{"formula": "monoclinic RbNa₂Li₉Si₁₂O₃₀", "sg": "C2/m, #12", "xc": "DFT-HSE06", "calculated band gap [eV]": 6.03}
{"formula": "cubic PtGe (platinum germanide)", "sg": "P2₁3, #198", "xc": "vdW-DF-cx", "calculated band gap [eV]": 0.00, "lab value": "PtGe (B31, Pnma): band gap 0 eV (a metal, no gap)"}
{"formula": "Sc₂SnN (scandium tin nitride)", "case": "thin film exposing the (112̄0) face, ≈10-Å-thick layer with the outermost Sc substituted by Y, indices in the ordered crystal's lattice basis", "xc": "HSEsol", "calculated band gap [eV]": 0.00}
{"formula": "orthorhombic YRhSi₃ (yttrium rhodium silicide)", "sg": "Cmmm, #65", "xc": "DFT-r2SCAN", "calculated band gap [eV]": 0.00}
{"formula": "orthorhombic CaSc₂O₄ (calcium scandium oxide)", "sg": "Pnma, #62", "case": "+5.4% shear, axes [100] and [010]", "xc": "MN12-SX", "calculated band gap [eV]": 5.48}
{"formula": "SrRhSn5", "sg": "P4/mmm", "xc": "DFT-r2SCAN", "calculated band gap [eV]": 0.00}
{"formula": "gamma-BiB₃O₆", "sg": "P2₁/c, #14", "xc": "GW (G₀W₀@r²SCAN)", "calculated band gap [eV]": 5.75, "lab value": "BiB3O6 (C2): band gap 4.55 eV (single crystal)"}
{"formula": "2H-LiTaSe₂", "xc": "r²SCAN+rVV10", "calculated band gap [eV]": 0.79}
{"formula": "hexagonal ordered Hf₀.₅Zr₀.₅N", "sg": "P6̄m2, #187", "case": "initial structure: P6̄m2", "xc": "DFT-PBEsol", "calculated band gap [eV]": 0.00}
{"formula": "monoclinic Rb₂Ag₂US₄ (rubidium silver uranium sulfide)", "sg": "C2/m, #12", "xc": "DFT-HSE06", "calculated band gap [eV]": 2.29}
{"formula": "rhombohedral Mo₃N (molybdenum nitride)", "sg": "R3̄c, #167", "xc": "DFT-HSE06", "calculated band gap [eV]": 0.00}
{"formula": "N2O", "sg": "Pnma", "case": "at 2 GPa", "xc": "r²SCAN+D3(BJ)", "calculated band gap [eV]": 6.23}